Computed values

Compound & Space group & Method & Calculated band gap [eV] & lab value \\
\hline
Ti$_2$NbPd$_8$ & C2/m & r²SCAN+rVV10 & 0.00 & - \\
CuInTe$_2$ (copper indium telluride) & Pmn2$_1$ & DFT-HSE06 & 0.32 & CuInTe2 (I-42d): band gap = 1.06 eV \\
PbGeTe$_6$ & P4/mmm & TM & 0.00 & - \\
Ga2PbAt6 & R3 & r²SCAN+rVV10 & 1.78 & - \\